Formula; Space group; System; Functional; Remark; Result; observed
Hf2ZrTiWN5; Imm2; -; PET-OMat-S (machine-learned potential); doubtful: the cell and its end members may not have kept one structure; alloy formation enthalpy from the Imm2 parent compounds Hf2ZrTi2N5 and Hf2ZrW2N5 4.416 meV per atom; -
Mg4O(SO4)3; I-43m; -; PBE; -; E_f -1.88 eV/atom; -
GaBP2; P3m1; +3% biaxial strain in the (0001) plane; MACE-MPA-0+D3(BJ) (machine-learned potential); -; "strain energy per atom 13.30 meV per atom; mean in-plane stress σ∥ (positive = tensile) 4.600 GPa"; -
TaCBr; Pmmn; -; HSE06; -; calculated band gap Eg 0.00 eV; -
BeTe; F-43m; +1.6% biaxial strain in the (001) plane; PBE; -; calculated band gap Eg 2.69 eV; unstrained BeTe (F-43m): band gap 2.8 eV (indirect)
CdZnSeTe; R3m; -; Stillinger-Weber (force field); -; volume 27.8 Å³/atom; -
cesium niobium vanadium bromide (Cs2NbVBr6); Pmma; -; r²SCAN+U+rVV10; -; "largest site-resolved magnetic moment 2.53 μ_B; spontaneous magnetization 0.00 T; energy of the lowest non-ferromagnetic order relative to the ferromagnetic state -144 meV per magnetic atom"; -
scandium indium fluoride (ScInF6); P-31c; -; PBE; -; E_f -3.21 eV/atom; -
cesium bismuth oxide (CsBiO2); C2/c; -; DD-r²SCANH with spin-orbit coupling; -; DD-r²SCANH direct–fundamental gap difference Eg,dir − Eg 0.01 eV; -
barium scandium sulfide (BaSc2S4); Cmcm; -; PBEsol, harmonic; -; "PBEsol frequency of the lowest zone-center optical mode (imaginary given as negative) 64 cm-1; highest zone-centre vibrational frequency in PBEsol neglecting LO–TO splitting 368 cm-1; minimum phonon wavenumber over wave vectors that double the unit cell (DFT-PBEsol, negative when imaginary) 38 cm-1; largest imaginary phonon frequency from PBEsol (shown as negative, 0 if none) 0 cm-1; maximum phonon frequency (PBEsol) 398 cm-1; PBEsol mean phonon frequency ⟨ω⟩ 198 cm-1"; -
PbPtF8; R-3; no spin; r²SCAN+rVV10; -; volume 12.3 Å³/atom; -
Mg2TeO4F2; C2/m; -; HSE06; -; calculated band gap Eg 3.67 eV; -
chalcopyrite CaGeN2; -; -; DD-RSH-CAM with spin-orbit coupling; -; calculated band gap Eg 4.51 eV; -
RbGaH2; Pnma; -; an optimally tuned hybrid (PBE-based); -; "tuned short-range Hartree–Fock exchange fraction 35.5 %; Wannier spread Ω of the orbital used for tuning 4.98 Å²"; -
LiBC; P63/mmc; -; PBEsol on HSE06 bands + spin-orbit coupling; -; "300 K electron mobility averaged over x, y and z 451.5 cm²/Vs; basal-plane electron mobility at 300 K 371.0 cm²/Vs; μe,∥c (300 K) 612.3 cm²/Vs; electron mobility μe in the loading direction at T = 300 K 371.0 cm²/Vs; μn (⊥ stress, avg., 300 K) 491.7 cm²/Vs; μp at 300 K (isotropic average) 107.3 cm²/Vs"; -
orthorhombic GeSe; -; nanosheet, 2 layers; rev-vdW-DF2; -; calculated band gap Eg 1.01 eV; GeSe (Pnma): band gap 1.26 eV (nanostructure, 4 layers, diffuse reflectance)
lithium gallium hydride (LiGaH4); Cc; no spin; r²SCAN; -; E_f -0.14 eV/atom; -
hcp Mg; P63/mmc; -1.5% biaxial strain in the (0001) plane; r²SCAN; -; electrical resistivity at 300 K 4.0 uOhm cm; unstrained Mg (hcp, P63/mmc): resistivity 4.47 μΩ cm (293 K)
ThCl3; P63/m; -; r²SCAN+rVV10; -; volume 26.1 Å³/atom; -
cadmium scandium selenide (CdSc2Se4); I-4; -; PET-OMAD-S (machine-learned potential); -; volume 28.8 Å³/atom; -
CdSe; Fm-3m; -; PBE; doubtful: it includes the strain energy of another functional's geometry; E_f -0.47 eV/atom; CdSe (α, P63mc): formation enthalpy -143.1 kJ/mol (298 K)
Zr3Rh2IrBi3 intermetallic; P3m1; -; r²SCAN+rVV10; -; "largest principal effective mass of holes 0.59 mₑ; energy separation to the next band at the valence band maximum 0.01 eV; minimum energy separation to the next conduction band for states near the CBM 0.58 eV; closest approach in energy of the top valence band to the next lower band around the VBM 0.00 eV; average effective mass of the heavier carrier 0.55 mₑ"; -
cesium manganese palladium fluoride (Cs2MnPdF6); Fm-3m; -; r²SCAN+rVV10; -; E_f -2.63 eV/atom; -
beryllium rhodium oxide (BeRh2O4); Fd-3m; -; r²SCAN; -; "theoretical density 6.92 g cm⁻³; signed distance to the hull of all other phases (positive above) 130 meV per atom; E_coh 5.08 eV/atom"; -